Calculated properties

FeCo5Te6 (R-3, #148) / PBEsol+DMFT / electronic heat capacity coefficient γ 37.55 mJ/(mol K²)
Zr3PtPd2Al3 (P-62m) / PBEsol+DMFT / electronic heat capacity coefficient γ 15.030 mJ/(mol K²)
ThCr2Si2-type NdCo2P2, (100)-oriented surface, thickness t = 7.6 Å / PBEsol+DMFT / electronic heat capacity coefficient γ 9.090 mJ/(mol K²)
TaPd (P4/mmm, #123), (110)-oriented surface, thickness t = 3.9 Å / PBEsol+DMFT / electronic heat capacity coefficient γ 5.112 mJ/(mol K²)
Co3Ag2Ni (C2/m, #12) / PBEsol+DMFT / electronic heat capacity coefficient γ 139.44 mJ/(mol K²)
HfTiIr2Co2Ga2 (P-4m2, #115), keeping the HfMnIr2Co2Ga2 lattice / PBEsol+DMFT / electronic heat capacity coefficient γ 33.632 mJ/(mol K²)
Pb2HfNbO6 (P4/mmm, #123) / PBEsol+DMFT / electronic heat capacity coefficient γ 14.98 mJ/(mol K²)
Y2RuF2 (I4/mmm), (100) surface, 12.2 Å film / PBEsol+DMFT / electronic heat capacity coefficient γ 2.225 mJ/(mol K²)
Co3Ni (Pm-3m, #221), at 4.5 GPa / PBEsol+DMFT / electronic heat capacity coefficient γ 74.84 mJ/(mol K²)
vanadium carbide (VC) (Cmcm, #63), keeping the VB lattice / PBEsol+DMFT / electronic heat capacity coefficient γ 4.596 mJ/(mol K²); vs experiment: unstrained VC (Fm-3m): Sommerfeld coefficient 3.14 mJ/(mol K²) (nearly stoichiometric, composition closest to 1:1)
RuNi3Al4 (Im-3m, #229) / PBEsol+DMFT / electronic heat capacity coefficient γ 10.328 mJ/(mol K²)
TiHfTaGe6 (P2, #3) / PBEsol+DMFT / electronic heat capacity coefficient γ 6.606 mJ/(mol K²)
Ru3Mo3Al2 (R32, #155) / PBEsol+DMFT / electronic heat capacity coefficient γ 17.864 mJ/(mol K²)
PdPt6 (C2/m, #12) / PBEsol+DMFT / electronic heat capacity coefficient γ 31.437 mJ/(mol K²)
TiTaTe (P4/nmm) / PBEsol+DMFT / electronic heat capacity coefficient γ 5.343 mJ/(mol K²)
BaCaNi (P2_1/m, #11) / PBEsol+DMFT / electronic heat capacity coefficient γ 3.891 mJ/(mol K²)
RuB (P-6m2) / PBEsol+DMFT / electronic heat capacity coefficient γ 1.388 mJ/(mol K²)
Pt5In, (010)-oriented slab, t_film ≈ 8 Å, surface ∥ parent {110}_cubic, outermost Pt → Rh / PBEsol+DMFT / electronic heat capacity coefficient γ 28.500 mJ/(mol K²)
Lu2CuO4 (I4/mmm, #139), keeping the La2CuO4 lattice / PBEsol+DMFT / electronic heat capacity coefficient γ 3.766 mJ/(mol K²)
LaTi2Ga2 (I4/mmm) / PBEsol+DMFT / electronic heat capacity coefficient γ 30.995 mJ/(mol K²)
Ni3In (P63/mmc), -0.8% uniaxial strain along [1-100] / PBEsol+DMFT / electronic heat capacity coefficient γ 26.756 mJ/(mol K²); vs experiment: Ni3In (P63/mmc): Sommerfeld coefficient 51.6 mJ/(mol K²) (with the phonons' share taken from Ni₃Sn, at a low temperature, from the heat capacity, on a sintered polycrystal)
Hf2Nb2CN3 (P2/m, #10), (110)-oriented surface, thickness t = 5.3 Å / PBEsol+DMFT / electronic heat capacity coefficient γ 5.344 mJ/(mol K²)
NbCuAg (P6_3/mmc, #194) / PBEsol+DMFT / electronic heat capacity coefficient γ 1.932 mJ/(mol K²)
AlRuGa (Cmcm) / PBEsol+DMFT / electronic heat capacity coefficient γ 1.044 mJ/(mol K²)
Nb3Rh (Pm-3n, #223) / PBEsol+DMFT / electronic heat capacity coefficient γ 9.076 mJ/(mol K²)
ZrTiB4 (P6/mmm), (11-20) surface, 4.6 Å film / PBEsol+DMFT / electronic heat capacity coefficient γ 7.242 mJ/(mol K²)
Co3PtNi2 (P2/m, #10) / PBEsol+DMFT / electronic heat capacity coefficient γ 135.00 mJ/(mol K²)
WTiRu6 (P-6m2) / PBEsol+DMFT / electronic heat capacity coefficient γ 30.792 mJ/(mol K²)
HfRu2Sb2 (I4/mmm) / PBEsol+DMFT / electronic heat capacity coefficient γ 5.870 mJ/(mol K²)
Ta3V (Fm-3m, #225) / PBEsol+DMFT / electronic heat capacity coefficient γ 17.848 mJ/(mol K²)
Pt5Pd (P4/mmm, #123) / PBEsol+DMFT / electronic heat capacity coefficient γ 25.890 mJ/(mol K²)
TiRuAs (P-62m, #189), keeping the TiFeAs lattice / PBEsol+DMFT / electronic heat capacity coefficient γ 7.713 mJ/(mol K²)